Simulation summary

crystal & space group & method & result & experiment \\
\hline
MgN$_{6}$Sc$_{5}$ & C2/m, no. 12 & DFT (r2SCAN) & shear modulus 137 GPa; Young's modulus 334 GPa; Poisson ratio 0.22; density 4.09 g/cm³; hydrostatic bulk modulus 198 GPa; universal anisotropy index 0.02 & - \\
B$_{10}$FeTh$_{2}$ & Pbam, no. 55 & DFT (r2SCAN) & shear modulus 173 GPa; Young's modulus 409 GPa; Poisson ratio 0.18; density 7.90 g/cm³; hydrostatic bulk modulus 216 GPa; universal anisotropy index 0.27 & - \\
CaIr$_{2}$SiZn & P4/nmm, no. 129 & DFT (r2SCAN) & shear modulus 58.7 GPa; Young's modulus 156 GPa; Poisson ratio 0.33; density 10.1 g/cm³; hydrostatic bulk modulus 151 GPa; universal anisotropy index 0.20 & - \\
AlBiO$_{6}$Sr$_{2}$ & P2$_{1}$/c, no. 14 & DFT (r2SCAN) & shear modulus 76.4 GPa; Young's modulus 197 GPa; Poisson ratio 0.29; density 6.72 g/cm³; hydrostatic bulk modulus 153 GPa; universal anisotropy index 0.40 & - \\
ScTiGaAl5 & P4/mmm & DFT (r2SCAN) & shear modulus 73 GPa; Young's modulus 176 GPa & - \\
Al$_{4}$InPt$_{3}$Y$_{2}$ & P-4m2, no. 115 & DFT (r2SCAN) & shear modulus 34.4 GPa; Young's modulus 94.2 GPa; Poisson ratio 0.37; density 8.57 g/cm³; hydrostatic bulk modulus 121 GPa; universal anisotropy index 0.29 & - \\
C$_{6}$H$_{5}$N$_{2}$NaO$_{6}$ & C2, no. 5 & r2SCAN+rVV10 & shear modulus 10.7 GPa; Young's modulus 28.1 GPa; Poisson ratio 0.31; density 1.92 g/cm³; hydrostatic bulk modulus 22.0 GPa; universal anisotropy index 3.3 & - \\
Mg15Al & P-6m2 & DFT (r2SCAN) & shear modulus 23.2 GPa; Young's modulus 58.8 GPa; Poisson ratio 0.26; density 1.84 g/cm³; hydrostatic bulk modulus 41.5 GPa; universal anisotropy index 0.11 & - \\
barium zirconium trisulfide & Pm-3m, no. 221 & r2SCAN+rVV10 & shear modulus 44.1 GPa; Young's modulus 112 GPa; Poisson ratio 0.27; density 4.28 g/cm³; hydrostatic bulk modulus 80.3 GPa; universal anisotropy index 0.42 & BaZrS3 (Pnma): Young's modulus = 84.2 GPa (single crystal, nanoindentation) \\
ZnMoN2 & P63mc & DFT (r2SCAN) & shear modulus 125 GPa; Young's modulus 323 GPa & - \\
AgGa$_{2}$Sc$_{4}$Zn & R-3m, no. 166 & DFT (r2SCAN) & shear modulus 48.2 GPa; Young's modulus 122 GPa; Poisson ratio 0.26; density 5.39 g/cm³; hydrostatic bulk modulus 86.3 GPa; universal anisotropy index 1.1 & - \\
MgPd$_{4}$Si$_{3}$Sr$_{2}$ & P-4m2, no. 115 & DFT (r2SCAN) & shear modulus 31.1 GPa; Young's modulus 84.2 GPa; Poisson ratio 0.35; density 6.15 g/cm³; hydrostatic bulk modulus 95.0 GPa; universal anisotropy index 0.65 & - \\
Ba$_{2}$InMg$_{4}$Sn$_{3}$ & P-4m2, no. 115 & DFT (r2SCAN) & shear modulus 20.0 GPa; Young's modulus 51.7 GPa; Poisson ratio 0.29; density 4.79 g/cm³; bulk over shear modulus 2.04 & - \\
Al$_{5}$Fe$_{6}$ & C2/m, no. 12 & DFT (r2SCAN) & shear modulus 77.0 GPa; Young's modulus 195 GPa; Poisson ratio 0.27; density 5.44 g/cm³; hydrostatic bulk modulus 138 GPa; universal anisotropy index 0.12 & - \\
As$_{4}$Eu$_{3}$Ga$_{2}$ & C2/c, no. 15 & r2SCAN+rVV10 & shear modulus 30.3 GPa; Young's modulus 76.2 GPa; Poisson ratio 0.26; density 6.54 g/cm³; hydrostatic bulk modulus 51.8 GPa; universal anisotropy index 0.44 & density = 6.327 g/cm³ (monoclinic, single crystal, 200 K, calculated from X-ray cell) \\
MoSe$_{3}$TeW & P3m1, no. 156 & r2SCAN+rVV10 & shear modulus 35.4 GPa; Young's modulus 85.4 GPa; Poisson ratio 0.21; density 8.17 g/cm³; hydrostatic bulk modulus 38.0 GPa; universal anisotropy index 3.6 & - \\
Zr3Pd3In2Al & Amm2 & DFT (r2SCAN) & shear modulus 58.9 GPa; Young's modulus 154 GPa; Poisson ratio 0.31; density 8.30 g/cm³; hydrostatic bulk modulus 135 GPa; universal anisotropy index 0.87 & - \\
Y5Rh15B4 & P4/mmm & DFT (r2SCAN) & shear modulus 83.4 GPa; Young's modulus 218 GPa; Poisson ratio 0.31; density 9.49 g/cm³; hydrostatic bulk modulus 191 GPa; universal anisotropy index 0.16 & - \\
Li$_{8}$O$_{9}$Ta$_{2}$ & P-1, no. 2 & DFT (r2SCAN) & shear modulus 73.4 GPa; Young's modulus 180 GPa; Poisson ratio 0.22; density 5.18 g/cm³; hydrostatic bulk modulus 108 GPa; universal anisotropy index 0.26 & - \\
AlAu$_{2}$BaZn & I-4m2, no. 119 & DFT (r2SCAN) & shear modulus 14.9 GPa; Young's modulus 41.3 GPa; Poisson ratio 0.38; density 8.98 g/cm³; hydrostatic bulk modulus 58.2 GPa; universal anisotropy index 2.4 & - \\
In$_{2}$Ni$_{9}$Sb & P4/mmm, no. 123 & DFT (r2SCAN) & shear modulus 84.5 GPa; Young's modulus 219 GPa; Poisson ratio 0.30; density 9.67 g/cm³; hydrostatic bulk modulus 178 GPa; universal anisotropy index 0.36 & - \\
Nb$_{2}$PtTe$_{6}$ & C2/m, no. 12 & r2SCAN+rVV10 & shear modulus 17 GPa; Young's modulus 43 GPa & - \\
V & Pm-3n & r2SCAN+rVV10 & shear modulus 42 GPa; Young's modulus 117 GPa & V (Im-3m): Young's modulus = 133 GPa (293 K); V (bcc, Im-3m): shear modulus = 47 GPa \\
In2GaAs3 & P3m1 & DFT (r2SCAN) & shear modulus 33 GPa; Young's modulus 83 GPa & - \\